Calculated properties

| Crystal | Space group | Case | Method | Result | measured |
|---|---|---|---|---|---|
| MgGeO3 | #11 | - | GW (G₀W₀@r²SCAN) | theoretical smallest direct gap 6.522 eV | MgGeO3 (Pbca): optical gap = 5.68 eV (polycrystal, 295 K, diffuse reflectance) |
| Mg3Zn2Se5 | #166 | - | r²SCANh | theoretical smallest direct gap 2.116 eV | - |
| CH3Br | #36 | - | GLLB-SC | theoretical smallest direct gap 7.771 eV | - |
| Pb3O4 | #55 | (100)-plane biaxial strain: +1.5% | AK13 | theoretical smallest direct gap 2.015 eV | - |
| Be2SSe | I-42d | at 5 GPa | DD-r²SCANH | theoretical smallest direct gap 4.109 eV | - |
| CN2OSe2 | #19 | at 1 gigapascals | sX-LDA | theoretical smallest direct gap 1.857 eV | - |
| BeS | #164 | under biaxial strain of -3% in the (0001) plane, other dimensions fixed | rVV10 | theoretical smallest direct gap 4.855 eV | - |
| InAl3P3As | #38 | at 0.5 gigapascals | HSE | theoretical smallest direct gap 1.794 eV | - |
| In4AlSb5 | #160 | - | HSE | theoretical smallest direct gap 0.576 eV | - |
| Si2Sb2TeSe5 | #1 | at 1 gigapascals | M06-SX | theoretical smallest direct gap 1.164 eV | - |
| Pb2CdZnSe4 | #6 | at 1 gigapascals | HSE | theoretical smallest direct gap 2.378 eV | - |
| H2CdO2 | Cm | +3% biaxial strain in the (001) plane | GW (G₀W₀@PBEsol) | theoretical smallest direct gap 3.421 eV | - |
| Cs2AuH5 | #107 | (001)-plane biaxial strain: -1% | HSE03 | theoretical smallest direct gap 2.103 eV; hole mass (harmonic mean over directions) 1.419 m_e | - |